Compound & Symmetry & System & measured & Method & Result \\
\hline
CsAuCl$_{2}$ & I4/mcm, #140 & - & - & r2SCAN+rVV10 & E$_{f}$ -1.36 eV atom⁻¹ \\
SrIn$_{2}$Sn & P4/mmm, #123 & - & - & r2SCAN & ρ$_{calc}$ 6.41 g/cm3; E$_{compound}$ − E$_{competing}$ phases 91 meV/atom; cohesive energy of the solid 2.86 eV atom⁻¹; density of states at the Fermi energy 0.52 per eV per atom \\
PbInBSe$_{4}$ & I$\bar{4}$, #82 & - & - & r2SCAN with spin-orbit coupling & r²SCAN spin-splitting energy ΔE at the CBM 835 meV; single-axis spin fraction at the valence band edge in r²SCAN 75 %; r2SCAN spin splitting at the valence band maximum 11 meV; r2SCAN Rashba coefficient α$_{R}$ at the valence band maximum 0.26 eV Å; r2SCAN VBM valley splitting 0.000 meV \\
rock-salt SrTe & Fm$\bar{3}$m, #225 & - & bulk modulus 40 GPa (powder, high-pressure X-ray diffraction) & PBEsol & compression modulus 36 GPa \\
Cd3Pb & Pm-3m & - & - & r2SCAN & E$_{f}$ 0.07 eV atom⁻¹ \\
EuRhC$_{2}$ & Amm2, #38 & - & - & r2SCAN & ρ$_{calc}$ 7.98 g/cm3; E$_{compound}$ − E$_{competing}$ phases 25 meV/atom; cohesive energy of the solid 5.97 eV atom⁻¹; density of states at the Fermi energy 0.67 per eV per atom \\
Sc2GaAlO6 & P-6m2 & at 16 GPa & - & GLLB-SC & hole conductivity effective mass (directional harmonic mean) 1.260 m₀ \\
Li$_{2}$CaO$_{2}$ & P$\bar{3}$m1, #164 & - & - & r2SCAN & E$_{ST}$(h⁺) 0.44 eV; position of the hole polaron level relative to the valence band edge 1.46 eV \\
ZnSe & - & biaxial ε$_{∥}$ = -2%, (111) plane & unstrained ZnSe (zincblende, F-43m): bulk modulus 62.4 GPa & PBEsol & compression modulus 74 GPa \\
double perovskite Ba$_{2}$MgWO$_{6}$ & - & -4.5% [001] uniaxial strain, lateral dimensions fixed & - & PBE0@PBE & theoretical E$_{g}$ 5.20 eV \\
MgMn$_{4}$Te$_{5}$ & Cmcm, #63 & - & - & r2SCAN+rVV10 & volume per atom 24.5 Å³ per atom \\
rock-salt CaSe & Fm-3m & - & a = 5.924 Å, density 3.8 g/cm³ (cubic, 298 K) & PBEsol & unit-cell parameter a 5.867 Å; ρ$_{calc}$ 3.915 g/cm3; average nearest-neighbor distance 2.934 Å; distance from calcium to the closest atom in its first coordination shell 2.934 Å; longest Ca–neighbour distance in the first coordination sphere 2.934 Å \\
KYNi$_{3}$As$_{3}$O & P4/nmm, #129 & - & - & PBEsol & volume per atom 17.3 Å³ per atom \\
TlCuThTe3 & Cmcm & - & - & r2SCAN, of the electrons alone, at long wavelengths & linear birefringence 0.299; optical refractive index 3.106 \\
Lu$_{2}$PdPt & Fm$\bar{3}$m, #225 & - & - & r2SCAN & ρ$_{calc}$ 13.67 g/cm3; E$_{compound}$ − E$_{competing}$ phases 12 meV/atom; cohesive energy of the solid 5.77 eV atom⁻¹; density of states at the Fermi energy 0.50 per eV per atom \\
NbWMo2 & Fm-3m & - & - & PET-OMAD-S (machine-learned potential) & v$_{L}$ (polycrystal) 5.455 km s⁻¹; polycrystalline shear wave velocity 2.721 km s⁻¹; Debye temperature derived from elastic moduli 361.7 K \\